Calculated properties

With LDA, we obtain for rock-salt InP (space group Fm-3m) a volume per atom of 20 Å^3/atom. Experiment gives InP (F-43m) a volume of 25.03 Å³/atom (diffraction).

Calculations on VP2O7 (space group C2/c) with r2SCAN+U yield an average Bader volume of V of 7.6 Å3, an average Bader volume of P of 2.8 Å3 and an average Bader volume of O of 15.4 Å3.

Calculations on Zr2Co2In (space group Cmmm) with r2SCAN yield a maximum ρλ over the transport axes of 43.3 ×10⁻¹⁶ Ω m².

Calculations on the lutetium scandium telluride LuScTe<sub>2</sub> (space group R-3m, No. 166) with r2SCAN yield a width of the spectral range with hyperbolic behavior of 0.00 eV, a C* value in CIELAB colour space of 31, a color coordinate L* of 57, a CIELAB a* of 25, a b* color value (+ yellow, − blue) of 17 and a minimum plasma energy over polarizations of 4.95 eV.

With DD-RSH-CAM, we obtain for the S<sub>P</sub> defect in zinc tin phosphide ZnSnP<sub>14</sub> (space group Pnma, No. 62) (on the 8d position, fractional coordinates 0.14, 0.05, 0.12) an ε(0/+) − E<sub>v</sub> of 1.49 eV, an E<sub>c</sub> − ε(0/+) of 0.40 eV, an ε(-/0) − E<sub>v</sub> of 1.51 eV and an E<sub>c</sub> − ε(-/0) of 0.37 eV.

With PBEsol, we obtain for the yttrium lutetium vanadium oxide YLuV<sub>2</sub>O<sub>8</sub> (space group I-4m2, No. 119) a formation enthalpy of -3.1 eV atom⁻¹.

With r2SCAN, we obtain for intermetallic Cu<sub>4</sub>Au<sub>3</sub>Zn<sub>4</sub> (space group Immm, No. 71) a volume-specific absorption cross-section σ<sub>abs</sub>/V of a small sphere in H₂O (400–700 nm) of 27 μm²/μm³ and a volume-specific absorption cross-section σ<sub>abs</sub>/V of a small sphere in H₂O (700–1350 nm) of 1.3 μm²/μm³.

Calculations on intermetallic Sc<sub>2</sub>Pt<sub>2</sub>Zn<sub>15</sub> (space group R-3m, No. 166) with r2SCAN yield a volume-specific absorption cross-section σ<sub>abs</sub>/V of a small sphere in H₂O (400–700 nm) of 16 μm²/μm³ and a volume-specific absorption cross-section σ<sub>abs</sub>/V of a small sphere in H₂O (700–1350 nm) of 4.0 μm²/μm³.

Calculations on GdScO3 (space group R-3) with r2SCAN yield an elastic tensor component C<sub>15</sub> of 16.7 GPa.

Calculations on the S<sub>O</sub> defect in strontium oxide SrO<sub>2</sub> (space group C2/c, No. 15) with r2SCAN with HSE06 band edges (remark: further charges may be stable) yield an unpaired electron number in the q = +1 state of 1 and an unpaired electron number in the q = 0 state of 0.00.

Calculations on CuAl<sub>2</sub>AsSe<sub>2</sub>(116) (space group I-4m2, No. 119) (outermost layer CuAl<sub>2</sub>AsSe<sub>2</sub>, subsurface CuAl<sub>2</sub>AsSe<sub>2</sub>) with r2SCAN yield a calculated surface bandgap E<sub>g</sub> of 0.97 eV.

Calculations on P4<sub>2</sub>/mnm MoO<sub>2</sub>(001) on top of Fm-3m CaO(100) with r2SCAN+rVV10 with HSE06 band edges (remark: this method failed a lab check: a barrier's change between two metals on one substrate) yield a φ<sub>Bn</sub> of 2.06 eV and a φ<sub>Bp</sub> of 3.26 eV.

Calculations on ordered PbHgSe<sub>1.75</sub>S<sub>0.25</sub> (space group P3m1, No. 156) with HSE06 yield an enthalpy of mixing ΔH<sub>mix</sub> from the P3m1 end members PbHgS<sub>2</sub> and PbHgSe<sub>2</sub> of 5.969 meV per atom.

With r2SCAN, we obtain for PdSeO<sub>3</sub> (space group Pnma, No. 62) a linear pressure coefficient of E<sub>g</sub> of 3.5 meV/GPa, a calculated ∂E<sub>g</sub>/∂(ln V) of -0.10 eV, a calculated direct-gap volume deformation potential a<sub>V</sub> of -2.05 eV and a modulus of hydrostatic compression of 29.7 GPa.

Calculations on L11 PtCu (space group R-3m, No. 166) (at 300 kelvin) with r2SCAN yield a median phonon mean free path for heat conduction of 12 nm, a median v<sub>g</sub> (heat carriers) of 2.1 km s⁻¹ and a median phonon scattering time for heat-carrying modes of 4.7 ps.

With r2SCAN, we obtain for Ca<sub>2</sub>CmTaO<sub>6</sub> (space group Pc, No. 7) an E_above_hull of 0.0 meV per atom, a cohesion energy of 6.68 eV atom⁻¹, a density ρ of 7.52 g/cc, a total magnetic moment of 7 μB per formula unit and a formation energy per atom including spin-orbit coupling of -3.378 eV atom⁻¹.

Calculations on the strontium lead iodide Sr<sub>2</sub>PbI<sub>6</sub> (space group C2/m, No. 12) with r2SCAN+rVV10 yield an EFG V<sub>zz</sub> (Sr) of 1.01 ×10²¹ V/m², a η<sub>Q</sub>(Sr) of 0.12, a Sr quadrupolar coupling constant C<sub>Q</sub> (absolute value) of 7.45 MHz, a highest ν<sub>NQR</sub>(Sr) of 1.24 MHz, an EFG V<sub>zz</sub> (Pb) of 2.45 ×10²¹ V/m² and a η<sub>Q</sub>(Pb) of 0.01.

With HSE06, we obtain for C<sub>14</sub>H<sub>16</sub>Ag<sub>2</sub>F<sub>6</sub>N<sub>6</sub>O<sub>8</sub>S<sub>2</sub>(100) (space group C2/m, No. 12) (outermost layer 2 H, subsurface 2 C and ON<sub>2</sub>, from the bulk band edges) a surface ionization potential of 5.0 eV.

Calculations on the platinum selenide PtSe (space group R3m, No. 160) with HSE06 yield a volume per atom of 19 Å^3/atom.

Calculations on the yttrium chromium oxide YCrO<sub>3</sub> (space group R-3c, No. 167) with rVV10+U (remark: not the ground state) yield a maximum site-projected spin moment of 2.717 μB. When YCrO3 (Pnma) is measured, the ordered moment is 2.45 μB (for Cr, at 12 K, by neutron diffraction, on a powder).

With r2SCAN+D4, we obtain for the (001) surface of niobium vanadium sulfide Nb<sub>2</sub>VS<sub>9</sub> (space group P2<sub>1</sub>/m, No. 11) a surface ionization potential of 5.0 eV.

With r2SCAN, we obtain for intermetallic Zr<sub>3</sub>Rh<sub>3</sub>Zn<sub>2</sub> (space group P6<sub>3</sub>/mcm, No. 193) an average QTAIM charge of Zr of 1.40 e, an average QTAIM charge of Rh of -1.51 e and an average QTAIM charge of Zn of 0.15 e.

With r2SCAN, we obtain for MgZr3Ir2NiIn2 (space group Amm2) a θ<sub>D</sub> from elastic constants of 283.2 K.

Calculations on holes in Pt2TeSe3 (space group C2/m) with r2SCAN + SOC (remark: The undoped crystal's own electrons and holes change the coefficient by 10 μV/K or more up to 10²⁰ per cm³ at 300 K, up to 10²⁰ at 600 K and up to 10²¹ at 900 K, and the second set's often at heavier doping and lower temperature too. Those values, of which some even have their sign reversed, hang on the gap, and on giving electrons and holes the same relaxation time. r2SCAN usually makes a gap too narrow. HSE06 gives these bands a gap of 0.30 eV) yield a 300 K Seebeck coefficient when doped to 1e+18 carriers per cubic centimeter of -52 μV K⁻¹, a 300 K Seebeck coefficient when doped to 1e+19 carriers per cubic centimeter of 58 μV K⁻¹, a 300 K Seebeck coefficient when doped to 1e+20 carriers per cubic centimeter of 186 μV K⁻¹ and a 300 K Seebeck coefficient when doped to 1e+21 carriers per cubic centimeter of 32 μV K⁻¹.

Calculations on Al<sub>5</sub>AsSe<sub>4</sub> (space group Immm, No. 71) with HSE06 yield a volume per atom of 19 Å^3/atom.

With r2SCAN, we obtain for the manganese calcium selenide MnCaSe<sub>2</sub> (space group R-3m, No. 166) (remark: not the ground state) a wavenumber of the lowest-lying optical phonon at the Brillouin zone centre (negative if imaginary) of 108.7 1/cm.

Calculations on intermetallic V<sub>5</sub>W<sub>4</sub> (space group P-3m1, No. 164) with r2SCAN yield a calculated energy gap of 0.0 eV.

Calculations on the cesium silver mercury telluride CsAgHgTe<sub>2</sub> (space group C2/m, No. 12) with r2SCAN+rVV10 yield an average Bader volume of Cs of 39.8 Å3, an average Bader volume of Ag of 22.9 Å3, an average Bader volume of Hg of 28.0 Å3 and an average Bader volume of Te of 42.1 Å3.

With r2SCAN+rVV10, we obtain for the iridium niobium sulfide IrNb<sub>15</sub>S<sub>32</sub> (space group P1, No. 1) a density of states at the Fermi level with spin-orbit coupling of 0.23 per eV per atom and a cohesive energy including spin-orbit coupling of 5.41 eV atom⁻¹.

Calculations on the scandium titanium nitride ScTi<sub>3</sub>N<sub>4</sub> (space group Cmmm, No. 65) with r2SCAN yield a density ρ of 5.14 g/cc, an energy above the convex hull of competing phases of 11 meV per atom, a cohesion energy of 6.65 eV atom⁻¹ and a N(E<sub>F</sub>) of 0.38 per eV per atom.

Calculations on AlO3Ti (space group No. 62) (biaxial ε_∥ = +4.5%, (001) plane) with BEEF-vdW yield a magnetic moment of 0.2 μ_B/atom.

Calculations on ordered In<sub>0.5</sub>Ga<sub>0.5</sub>Te<sub>0.5</sub>S<sub>0.5</sub> (space group R3m, No. 160) (Cm chemical order, 100% hetero-pairs) with HSE06+D3 yield a calculated energy gap of 1.3 eV.